Simulation summary

* Zn2SSe (P-4m2), at 1.5 GPa: HSE06 calculated lowest direct bandgap 2.774 eV
* Si2CGe (I-42d), -2.25% biaxial strain in the (001) plane, other dimensions held: r2SCAN0 calculated lowest direct bandgap 2.071 eV
* CsLaTe2 (R-3m, #166), (11-20) slab, 14.1 Å thick layer: r2SCAN+D3(BJ)-ATM calculated lowest direct bandgap 1.845 eV
* ordered Hg0.2Zn0.8S0.6Te0.4 (R3m, #160), (11-20) slab, 6.1 Å thick layer: PBEsol+D3(BJ) calculated lowest direct bandgap 2.008 eV
* ordered AgBiS1.5Se0.5 (C2, #5): GW (G0W0 from HSE06) calculated lowest direct bandgap 1.244 eV
* ordered Hg0.75Zn0.25Te (Amm2, #38): HSE12 calculated lowest direct bandgap 0.625 eV
* PbCdF4 (P4/mmm, #123), at 10 gigapascals: HSE06 calculated lowest direct bandgap 5.320 eV, directionally averaged hole effective mass (harmonic mean) 2.141 m0
* CaGeF6 (Fm-3m, #225): HSE06 calculated lowest direct bandgap 8.761 eV
* BaY2ZnSe5 (I4/mcm, #140), lattice parameters set to BaLa2ZnSe5 values: HISS calculated lowest direct bandgap 1.915 eV
* CdI2-type GeI2 (P-3m1, #164), +1.5% biaxial strain in (0001), no Poisson relaxation: HISS calculated lowest direct bandgap 2.920 eV; vs experiment: unstrained GeI2 (P-3m1): band gap 2.59 eV (optical measurement)
* pyrite-type PtN2, under biaxial strain of -1.6% in the (001) plane: WC calculated lowest direct bandgap 1.983 eV
* Cs2BiOF5 (I4mm, #107), lattice parameters set to Cs2SbOF5 values: GW (G0W0 from HSE06) calculated lowest direct bandgap 5.689 eV
* ordered Si0.5Sn0.5 (P-3m1, #164), +2% uniaxial deformation along [11-20], cell otherwise fixed: PBE0 (remark: doubtful) calculated lowest direct bandgap 1.313 eV
* 2H-YCuO2 (P63/mmc, #194), under biaxial strain of +2.4% in the (10-10) plane: DD-RSH-CAM calculated lowest direct bandgap 5.128 eV
* rhombohedral BaTiO3, uniaxial strain ε = +1% along [11-20]: evGW0@r2SCAN calculated lowest direct bandgap 4.617 eV; vs experiment: unstrained BaTiO3 (P4mm): smallest direct gap 3.05 eV (298 K, optical absorption)
* Sr2GeO4 (Ama2, #40), -3% biaxial strain in (010), no Poisson relaxation: r2SCAN0 calculated lowest direct bandgap 6.178 eV
* ScAgW2O8 (I-4m2, #119), at 7.5 gigapascals: DD-r2SCANH calculated lowest direct bandgap 3.429 eV
* ordered MgSe0.25Te0.75 (R3m, #160), (11-20) slab, 4.5 Å thick layer: HSEsol calculated lowest direct bandgap 3.750 eV
* Sc3GaO6 (Cmc21, #36), at 12 gigapascals: PBEsol0 calculated lowest direct bandgap 6.674 eV
* CS2 (P42/mnm), at 1.5 GPa: DD-r2SCANH calculated lowest direct bandgap 4.757 eV
* CsRbLiInH6 (P3m1, #156), under biaxial strain of +1.6% in the (0001) plane: HSE06 calculated lowest direct bandgap 2.657 eV
* Pb6SiS8 (F-43m, #216): WC calculated lowest direct bandgap 2.006 eV
* SbO2F (Cc): HSE06+D3(BJ) calculated lowest direct bandgap 3.500 eV
* CaGaGeH (P3m1): PBE0 calculated lowest direct bandgap 2.390 eV
* MgGa2SnN4 (I-42m, #121): HSE06 calculated lowest direct bandgap 2.406 eV
* ordered Ga0.4Al0.6As (Cm, #8): DD-RSH-CAM calculated lowest direct bandgap 2.237 eV
* Ti2Sn3S5Se5 (Cm): TASK calculated lowest direct bandgap 0.996 eV
* HfS2 (R-3m, #166): DD-r2SCANH calculated lowest direct bandgap 3.110 eV
* ordered Ga0.25Al0.75P0.5Sb0.5 (P-4m2, #115), uniaxial strain ε = +1% along [001]: LDA calculated lowest direct bandgap 0.761 eV
* Li2HfWO6 (R-3, #148): HSE06 calculated lowest direct bandgap 4.584 eV, directionally averaged hole effective mass (harmonic mean) 1.760 m0, isotropic shear modulus μ (Hill approximation) 96.71 GPa, VRH-averaged elastic modulus E 238.2 GPa, c11 271.4 GPa, c12 51.64 GPa
* thortveitite (Sc2Si2O7) (C2/m, #12), at 12 gigapascals: r²SCAN calculated lowest direct bandgap 5.492 eV
* ordered Ga0.25Al0.75As (P-4m2, #115): GW (G0W0 from HSE06) calculated lowest direct bandgap 2.186 eV; vs experiment: Ga0.25Al0.75As (alloy, F-43m): smallest direct gap 2.42 eV (300 K, Schottky barrier photoresponse)